Computed values

[r²SCAN] rocksalt indium monoarsenide: DOS near EF (about ±0.4 eV) = 0.530 states/eV per atom
[HSE06] trigonal Se (P3221): average volume per atom = 33 Å³/atom [experiment: volume = 27.26 Å³/atom (diffraction)]
[MS0] Al₃Rh (No. 136), substitutional Ir impurity at the Rh site (Ir_Rh), sublattice concentration 1/8 (remark: doubtful: it includes the strain energy of another functional's geometry): substitutional energy = 0.2 eV
[BLYP] HfZr2 (P6/mmm), (11-20) surface, 9.9 Å film: workfunction = 3.8 eV
[r²SCAN] Y2TaRuSi2 (P-4m2): magnetic moment = 0.0 Bohr magnetons per atom
[PBEsol] ordered Cd₀.₆₂₅Hg₀.₃₇₅S (No. 156), -2% isotropic strain within the (0001) plane: average volume per atom = 24 Å³/atom
[r²SCAN] YZrGa3 (Cmcm): formation energy from the elements = -0.7 eV atom⁻¹
[r²SCAN] La3Pd4Zn4 (Immm), neutral La vacancy, site 4j at 0.5 0 0.37, La-rich: ΔEf without atomic relaxation = 3.32 eV, net magnetic moment change Δμ = 0.0 Bohr magnetons
[r2SCAN+rVV10] Ga5As3Se3 (Pmm2): B/G = 1.72, longitudinal speed of sound = 4.32 km s⁻¹, transverse speed of sound = 2.47 km s⁻¹, average elastic wave velocity vm = 2.75 km s⁻¹, Debye temperature = 285 K, minimum lattice thermal conductivity = 0.63 W/(m K)
[HSE06] dicobalt nitride (No. 58), +1.6% isotropic strain within the (001) plane: lowest Γ-point phonon frequency excluding acoustic modes (imaginary reported as negative) = 65.19 cm⁻¹
[r²SCAN] PrNi5 (P6/mmm): unscreened plasma energy of the conduction electrons = 4.19 eV, minimum unscreened plasma energy over polarizations = 3.92 eV, lowest plasmon energy = 11.91 eV, localised surface plasmon Q factor (−ε1/ε2) for 633 nm light = 0.30, solar absorptance of an opaque sample = 35 %, T_lum (film thickness 10 nm) = 20 %
[r²SCAN] Ni₂CoW (No. 119): largest on-site spin moment (sphere-integrated) = 1.04 Bohr magnetons